formula & symmetry & system & method & remark & result & measured \\
\hline
Lu(OH)₂Br & Pnma, #62 & - & HSE06 hybrid DFT & - & calculated minimum direct band gap 5.42 eV; calculated Eg^SOC 5.24 eV; calculated SOC-corrected minimum direct gap 5.24 eV & - \\
hexagonal Laves phase LaOs₂ & - & - & RPBE & - & magnetization M 0.0 μ_B/atom & - \\
BaNiSn2 & Cmmm & - & r2SCAN meta-GGA & - & imaginary part of the interband dielectric function at 3 eV 9.0; imaginary part of the interband dielectric function at 5 eV 6.7 & - \\
TmAgSi & P-62m, #189 & - & r2SCAN meta-GGA & - & optical absorption per unit volume of a small spherical particle in water between 400 and 700 nm 11 μm²/μm³; optical absorption per unit volume of a small spherical particle in water between 700 and 1350 nm 3.9 μm²/μm³ & - \\
Ti5Mn4Ag & P4/mmm & - & r2SCAN meta-GGA & - & average Ti Bader charge 1.12 e; average Mn Bader charge -1.18 e; average Ag Bader charge -0.91 e & - \\
Ti₂Ni & I4/mcm, #140 & - & PBEsol+DMFT & - & highest long-lived on-site d-electron moment in the paramagnetic (PM) phase 0.247 μB; maximum instantaneous local moment of a d shell 1.675 μB; mass enhancement m*/m 1.246 & - \\
TiCr₅Ga₂ & P-4m2, #115 & - & SOGGA11 & - & ΔEf -0.1 eV per atom & - \\
Cr₃Mn & P4/mmm, #123 & - & r2SCAN meta-GGA & - & reflectance trough wavelength 570 nm; R at the reflectance dip 41 % & - \\
I41/amd TiO2(101) on P-1 CaGe2O5(10-1) & - & - & r2SCAN+rVV10 & - & work of separation 1.44 J/m^2; shortest interatomic distance across the interface 1.85 Å; dipole potential step across the interface 1.80 eV & - \\
Sc₃MgZn & Cmcm, #63 & - & r2SCAN meta-GGA & - & Sc 3d orbital occupancy per atom 2.0; DOS-weighted average of E − EF over occupied Sc 3d states -1.04 eV; Zn 3d orbital occupancy per atom 9.9; DOS-weighted average of E − EF over occupied Zn 3d states -6.90 eV & - \\
Sr₂SnO(PO₄)₂ & C2/c, #15 & - & HSE06 hybrid DFT & - & calculated band gap 5.6 eV & - \\
Mn₃CrS₈ & R-3m, #166 & - & r2SCAN+rVV10 & - & magnitude of the Cr quadrupole coupling constant 6.79 MHz; frequency of the uppermost Cr NQR line 3.88 MHz & - \\
cubic GaSb & - & (Ga_Sb–Zn_Ga) defect complex & HSE06 hybrid DFT & - & binding energy Eb for Fermi level in the middle of the gap (isolated defects minus complex) -0.07 eV; binding energy Eb for Fermi level at the conduction band minimum (isolated defects minus complex) -0.81 eV & - \\
MnCo₃ & P4/mmm, #123 & - & r2SCAN meta-GGA & - & calculated band gap 0.0 eV & - \\
Li₃La₄Bi₈ & P-4m2, #115 & (001) surface & r2SCAN+rVV10 & - & E_surf 0.7 J/m^2 & - \\
PbZrS₃ & Pnma, #62 & - & r2SCAN meta-GGA & - & electron band mass 0.91 m_0 & - \\
LiMn₁₁Ge₁₁O₃₃(CO₃) & P1, #1 & - & HSE06 hybrid DFT & - & calculated band gap 2.5 eV & - \\
PdPtGe & P6₃mc, #186 & neutral Ptᵢ center, periodic cell with 36 atoms & r2SCAN meta-GGA & - & average DOS within approximately ±0.4 eV of the Fermi level 0.335 states/eV per atom & - \\
Li₂In₂GeSe₆ & Cc, #9 & - & r2SCAN+rVV10 and r2SCAN & signs depend on the cell's orientation & piezoelectric modulus e11 0.24 C/m2; piezoelectric modulus e12 -0.04 C/m2; piezoelectric modulus e13 0.02 C/m2; piezoelectric modulus e15 0.11 C/m2; piezoelectric modulus e24 0.15 C/m2; piezoelectric modulus e26 -0.16 C/m2 & - \\
SrCa2Ag2Sn2 & R-3m & - & r2SCAN meta-GGA & - & reflectivity at 450 nm 51 %; reflectivity at 550 nm 54 %; reflectivity at 633 nm 51 %; reflectivity at 650 nm 50 % & - \\
Rb₃LaY₂Te₆ & C2/m, #12 & - & r2SCAN+rVV10 & - & C46 9.3 GPa & - \\
CuSb & Cmcm, #63 & - & r2SCAN meta-GGA & - & electric field gradient Vzz at Cu -1.66 ×10²¹ V/m²; asymmetry parameter η of the Cu EFG tensor 0.89; magnitude of the Cu quadrupole coupling constant 8.83 MHz; frequency of the uppermost Cu NQR line 4.97 MHz; electric field gradient Vzz at Sb -24.7 ×10²¹ V/m²; asymmetry parameter η of the Sb EFG tensor 0.01 & - \\
YCrF₆ & C2/m, #12 & - & r2SCAN+U+rVV10 & - & depth of the other spin channel's band edge below the valence band maximum 2.01 eV; width of the fully spin-polarized energy window above the CBM 0.78 eV & - \\
As₈Te₃ & R-3m, #166 & - & r2SCAN+rVV10 & - & DOS at EF with SOC 0.07 per eV per atom & - \\
La₂O₂S & Pnnm, #58 & - & OFR2 & - & ΔEf -3.3 eV per atom & La2O2S (P-3m1): formation enthalpy -1724 kJ/mol, or -3.573 eV/atom (powder, average of compiled experimental values) \\
Cd₂TeSe & P-4m2, #115 & F_Te center, at the chemical potential limit most favorable to the defect & r2SCAN+rVV10 with HSE06 band edges & - & ΔEf(q = +1) with the Fermi energy at the VBM 0.22 eV; ΔEf(q = -1) with the Fermi energy at the VBM 2.45 eV & - \\
NbAs & I4₁md, #109 & -1% equibiaxial strain in (110) & r2SCAN meta-GGA & - & lowest zone-centre optic mode frequency (negative when imaginary) 150.0 1/cm & - \\
ZnIrF₆ & R-3, #148 & - & r2SCAN meta-GGA & - & calculated minimum direct band gap 0.48 eV & - \\
6H-Ba₃InRu₂O₉ & - & - & r2SCAN meta-GGA & - & calculated minimum direct band gap 0.73 eV & - \\
CoCrZrO5 & Cc & - & r2SCAN+U & - & density ρ 5.33 g cm⁻³ & - \\
Pt₂B & P4/mmm, #123 & - & r2SCAN meta-GGA & - & average DOS within approximately ±0.4 eV of the Fermi level 0.267 states/eV per atom; maximum phonon frequency at Γ (simulation cell) 278.3 1/cm & - \\
BaAgNpO5 & C2/c & - & r2SCAN meta-GGA & - & ΔEf -2.4 eV per atom & - \\